MnBaSO (No. 11) (under biaxial strain of +1% in the (010) plane) was studied in DFT-HSE06, where its mean atomic volume equals 20.7 Å^3/atom. Ga2In (No. 139) was studied in DFT-r2SCAN, where its mean atomic volume equals 20.8 Å^3/atom. Within PET-OMat-S (machine-learned potential), Ir2NpSi2 (No. 129) (ε_[001] = +2.25%, uniaxial) (remark: not the ground state) is found to have a mean atomic volume of 17.0 Å^3/atom. In the lab, In5CoCe (P4/mmm) shows a volume of 22.80 Å³/atom (diffraction). Within vdW-DF2, In5CoCe (No. 123) is found to have a mean atomic volume of 25.9 Å^3/atom. Ta3VN4 (P-6m2) was studied in DFT-r2SCAN, where its mean atomic volume equals 10.3 Å^3/atom. As measured, unstrained As2S3 (P21/c) has a volume of 23.14 Å³/atom (diffraction). orpiment (As2S3) (P21/c) (-2% biaxial strain in the (010) plane) was studied in PET-OMat-S+D3(BJ) (machine-learned potential), where its mean atomic volume equals 21.5 Å^3/atom. Pb6Cd4Se4TeS5 (Pm) was studied in DFT-PBEsol, where its mean atomic volume equals 25.0 Å^3/atom. Within r²SCAN+rVV10, BaTeSe2 (No. 6) is found to have a mean atomic volume of 31.3 Å^3/atom. beta-calcium nitride was studied in r²SCAN+rVV10, where its mean atomic volume equals 17.9 Å^3/atom. Zn2Cs2AsP (No. 164) ((2+2) SL) was studied in PET-OMAD-S (machine-learned potential), where its mean atomic volume equals 28.6 Å^3/atom. Zn5Ag (No. 123) was studied in HSE12s, where its mean atomic volume equals 15.6 Å^3/atom. When SnMn2 (P63/mmc) is measured, the volume is 15.23 Å³/atom (diffraction). SnMn2 (No. 62) was studied in DFT-r2SCAN, where its mean atomic volume equals 17.2 Å^3/atom. MnMg2F6 (No. 136) was studied in r²SCAN+U, where its mean atomic volume equals 11.6 Å^3/atom. Within DFT-r2SCAN, LiSrNb2O6F (I-4m2) is found to have a mean atomic volume of 13.5 Å^3/atom. Within DFT-r2SCAN, Sr2AgHfS5 (Cmc21) is found to have a mean atomic volume of 23.1 Å^3/atom. A randomly mixed alloy of ZnSe0.929O0.071 (No. 186) was studied in DFT-r2SCAN, where its mean atomic volume equals 21.8 Å^3/atom. As measured, TiSe2 (P-3m1) has a volume of 21.60 Å³/atom (diffraction). titanium diselenide (No. 227) was studied in r²SCAN+rVV10, where its mean atomic volume equals 22.1 Å^3/atom. Within DFT-r2SCAN, RuPuB4 (No. 65) is found to have a mean atomic volume of 10.3 Å^3/atom. FeTi6P2 (No. 189) was studied in DFT-r2SCAN, where its mean atomic volume equals 14.7 Å^3/atom. In4Pt2LuY (No. 38) was studied in MACE-MPA-0 (machine-learned potential), where its mean atomic volume equals 22.1 Å^3/atom. Within DFT-r2SCAN, GdSb3O9 (No. 11) is found to have a mean atomic volume of 12.4 Å^3/atom. MgCu14O16 (No. 2) was studied in r²SCAN+U+rVV10, where its mean atomic volume equals 10.1 Å^3/atom. Within HSE06+D3, SnGa4Sb2Te (No. 111) is found to have a mean atomic volume of 28.2 Å^3/atom. Within DFT-PBEsol, Ga3Ti4Si5 (No. 8) is found to have a mean atomic volume of 14.6 Å^3/atom. Within DFT-r2SCAN, Pt3RhNi6 (No. 11) is found to have a mean atomic volume of 12.5 Å^3/atom. Ni3In (I4/mmm) was studied in r²SCAN+rVV10, where its mean atomic volume equals 12.5 Å^3/atom. Ti6C (No. 162) was studied in MS2, where its mean atomic volume equals 15.7 Å^3/atom. Au2RbCsO4 (No. 38) (P = 2 GPa) was studied in DFT-PBEsol, where its mean atomic volume equals 20.9 Å^3/atom. Within DFT-r2SCAN, In6Au2Pd (No. 71) is found to have a mean atomic volume of 22.9 Å^3/atom. Within DFT-r2SCAN, Cd2SSe (R3m) is found to have a mean atomic volume of 27.1 Å^3/atom. Co7Ca3B2 (No. 166) was studied in DFT-r2SCAN, where its mean atomic volume equals 13.6 Å^3/atom. Within DFT-r2SCAN, SiGe7 (P-4m2) is found to have a mean atomic volume of 22.4 Å^3/atom.